Measured properties

formula, source, unit cell volume
"KHo2CuSe4 (Cmcm, 32 atoms per cell, diffraction)", lab-measured, "805.1 Å³, or 25.16 Å³ per atom"
"La2Ni5C3 (P4/mbm, Z = 2, tetragonal)", lab-measured, "279.6 Å³, or 13.98 Å³ per atom"
"Ba2FeMoO6 (Fm-3m, Z = 4, diffraction)", lab-measured, "525.4 Å³, or 13.13 Å³ per atom"
"Sr3Y2Ge3O12 (garnet, Ia-3d, Z = 8)", lab-measured, "2240 Å³, or 14.00 Å³ per atom"